Calculations on Hf2TiWAlN5 in Imm2, orthorhombic (uniaxially strained by -2% along [010]) with PBEsol+DMFT yield a γ_el of 8.10 mJ/(mol K²). Calculations on MgAg2SiS4 in I-4, tetragonal with r²SCAN yield a vibrational entropy at 50 K of 45.6 J/(mol K), a vibrational entropy at 100 K of 100.8 J/(mol K), a vibrational entropy at 200 K of 190.4 J/(mol K), a vibrational entropy at 298 K of 256.8 J/(mol K), a vibrational entropy at 600 K of 387.2 J/(mol K) and a vibrational entropy at 1000 K of 486.4 J/(mol K). With r2SCAN, harmonic, we obtain for rock salt ScO (at: X) an upper bound over lower bound of the lowest forbidden phonon frequency range (DFT-r2SCAN, 1 if there is none) of 1.42, a zero-point energy (ZPE) calculated with r2SCAN of 57.5 meV per atom, a r²SCAN-calculated S_vib at 298 K of 39.6 J/(mol K) and a minimum X-point phonon frequency calculated with r²SCAN (negative values denote imaginary modes) of 123 cm-1. Calculations on TaSe2 in R-3m with r2SCAN+rVV10 yield an E_coh per atom of 5.49 eV atom⁻¹, a DOS(E_F) of 0.54 per eV per atom, a γ_bare of 3.84 mJ/(mol K²), a density of 8.33 g cm⁻³ and an E_form (SOC) of -0.901 eV atom⁻¹. As measured, it has a density of 8.593 g/cm³ (CdCl2 type, powder, X-ray density). As measured, TaSe2 (P63/mmc) has a Sommerfeld coefficient of 4.5 mJ/(mol K²) (with the Fermi surface partly gapped by charge-density waves, from the heat capacity).